Simulation summary

[DFT (r2SCAN)] tetragonal Ba₂Cu₄SnSb₃ [P4̄m2]: formation energy per atom = -0.5 eV/atom
[DFT (r2SCAN)] hexagonal BaSrNi₄Sn₂ [P6̄m2]: Re(ε) at 633 nm = 1.2, ε″(633 nm) = 11
[DFT (r2SCAN)] La2NiGe2 [C2/m] (remark: metallic, and in good metals electrons carry most of the heat): Pugh's ratio B/G = 2.13, longitudinal sound velocity v_L = 3.98 km/s, shear-wave speed c_s = 2.14 km/s, average speed of sound = 2.39 km/s, Debye characteristic temperature = 250 K, theoretical minimum κ_L = 0.57 W m⁻¹ K⁻¹
[DFT (r2SCAN)] rhombohedral Cu₃Cr₉Se₁₆ [R3m]: net magnetic moment μ = 0.9 μB/atom
[DFT (r2SCAN)] Hf4AlBi2 [I4/mcm]: ρ × λ (worst axis) = 30.2 ×10⁻¹⁶ Ω m², spin polarization P of the electric current = 13 %
[DFT (r2SCAN)] tetragonal zirconium diphosphide [I4/mcm]: bare intraband plasma frequency ħω_p = 3.19 eV, minimum unscreened ħω_p over polarizations = 2.94 eV, position of the lowest plasmon resonance = 19.91 eV, interband absorption onset energy = 0.67 eV, percentage of solar radiation absorbed by an opaque slab = 58 %, visible light transmission (VLT) through a 10 nm film = 29 %
[r²SCAN+rVV10] monoclinic Cr₂TiTe₄ [C2/m]: B_0 = 58 GPa
[r²SCAN+rVV10] hexagonal BaAgSb [P6₃/mmc], at T = 300 K: third- to second-order force ratio F_3/F_2 in percent at classical thermal displacements = 22, percentage contribution of four-phonon processes to the scattering of heat-carrying phonons = 11, coherence contribution to lattice thermal conductivity in percent = 2
[MACE-MPA-0 (machine-learned potential)] cubic Zr₄BN₃ [Pm3̄m]: frequency of the lowest Γ-point optical mode (negative values denote imaginary frequencies) = 162.8 1/cm
[r²SCAN shifted to the HSE06 gap] monoclinic Sr₂NpO₅ [C2/c]: n_∞ = 1.92, optical dielectric constant = 3.67, 589 nm refractive index = 1.95, birefringence Δn at long wavelengths = 0.107, birefringence (λ = 589 nm) = 0.108, ν_d = 35
[r²SCAN with HSE06 band edges] triclinic sodium orthoplumbate [P1̄], N_O, most favourable growth environment for this defect, position 2i, (x, y, z) = (0.34, 0.35, 0.97): defect formation energy at the valence band maximum (q = +2) = 0.72 eV, defect formation energy at the valence band maximum (q = +1) = 1.75 eV, defect formation energy at the valence band maximum (q = 0) = 3.41 eV, defect formation energy at the valence band maximum (q = -1) = 6.50 eV
[EAM (force field)] orthorhombic Fe₃PtNi₄ [Pmmm]: cell volume per atom = 11 Å3/atom
[r²SCAN+rVV10] triclinic SrAg₂SiSe₃S [P1]: shortest Si–S bond length = 2.12 Å, shortest Si–Se bond length = 2.28 Å, shortest Ag–S bond length = 2.52 Å, shortest Ag–Se bond length = 2.59 Å, shortest Sr–Se bond length = 3.20 Å
[DFT (r2SCAN)] triclinic La₄Ti₃O₁₂ [P1̄]: splitting of the top two valence bands = 0.00 eV
[r²SCAN and r²SCAN+rVV10] SrCl2·6H2O [P321]: refractive index n_⊥ for polarisation normal to c = 1.557, refractive index for polarisation parallel to the c-axis = 1.507 [lab value: refractive index 1.536 (trigonal, at 589 nm, in the basal plane), refractive index 1.487 (powder, at 589 nm, along c, grain immersion in white light)]
[r²SCAN+rVV10 with HSE06 band edges] Cs2TeI6 [Fm-3m], Sr on Cs's site (remark: further charges may be stable): emission linewidth at room temperature for hole capture by the 0 charge state = 0.42 eV
[DFT (r2SCAN)] BaRu2Ga2C [P4/mmm]: Ba 5d contribution to N(E_F) in states per eV per Ba atom = 0.22, Ru 4d contribution to N(E_F) in states per eV per Ru atom = 0.29, Ga 4s contribution to N(E_F) in states per eV per Ga atom = 0.028, Ga 4p contribution to N(E_F) in states per eV per Ga atom = 0.24, C 2p contribution to N(E_F) in states per eV per C atom = 0.097
[DFT (r2SCAN)] tetragonal LaRh₂Sn₂ [P4/nmm]: ρ (I ∥ a) at room temperature = 32 μΩ-cm, c-axis resistivity at room temperature = 110 μΩ-cm
[r²SCAN+U] NiV3(PO4)4 [Pm]: Pugh's ratio B/G = 1.25, longitudinal sound velocity v_L = 6.23 km/s, shear-wave speed c_s = 3.88 km/s, average speed of sound = 4.28 km/s, Debye characteristic temperature = 568 K, theoretical minimum κ_L = 1.5 W m⁻¹ K⁻¹
[DFT-PBEsol] orthorhombic Sr₂Ag₃ZnAl₄ [C222], In_Ag (4-fold site), site fraction 1/9: near-Fermi-level density of states (DOS, window half-width ≈ 0.4 eV) = 0.452 states/eV per atom
[DFT (r2SCAN)] orthorhombic Y₄AlS₃ [Cmmm]: Y 4d contribution to N(E_F) in states per eV per Y atom = 0.54, Al 3p contribution to N(E_F) in states per eV per Al atom = 0.37, S 3p contribution to N(E_F) in states per eV per S atom = 0.069
[DFT (r2SCAN)] tetragonal YMnPd₆ [P4/mmm]: Y 4d contribution to N(E_F) in states per eV per Y atom = 0.50, Mn 3d contribution to N(E_F) in states per eV per Mn atom = 0.24, Pd 4d contribution to N(E_F) in states per eV per Pd atom = 0.68
[hybrid DFT (HSE06)] orthorhombic CuP₂Se [Pbca], Cl_Se: transition level ε(0/-1) measured from the VBM = 0.55 eV, transition level ε(0/-1) measured down from the CBM = 0.91 eV
[r²SCAN+SOC] monoclinic FeSbS [P2₁/c], electron transport (remark: The undoped crystal's own electrons and holes change the coefficient by 10 μV/K or more up to 10¹⁸ per cm³ at 600 K and up to 10²⁰ at 900 K, and the second set's often at heavier doping and lower temperature too. Those values hang on the gap, and on giving electrons and holes the same relaxation time. r2SCAN usually makes a gap too narrow): thermopower S with 1e+18 carriers/cm³ at 600 K = -622 μV K⁻¹, thermopower S with 1e+19 carriers/cm³ at 600 K = -636 μV K⁻¹, thermopower S with 1e+20 carriers/cm³ at 600 K = -441 μV K⁻¹, thermopower S with 1e+21 carriers/cm³ at 600 K = -245 μV K⁻¹